Computed values

When Ti₅ON₄ (#166) is calculated with anisotropic Eliashberg theory in r2SCAN, the superconducting temperature by anisotropic Eliashberg theory in r2SCAN is 25.0 K.
When RbLiCdO₂ (#12) is calculated with r2SCAN meta-GGA, the mean electron effective mass is 0.39 electron masses.
When Nd₂LuO₄Br (#125) is calculated with DFT (PBE) (remark: 4f moments left out), the net magnetic moment is 0.00 μB per atom.
When NaCl-type CdTe is calculated with PET-OMAD-S (machine-learned potential), the volume is 26.9 Å³ per atom. When CdTe (F-43m) is measured, the volume is 34.01 Å³/atom (diffraction).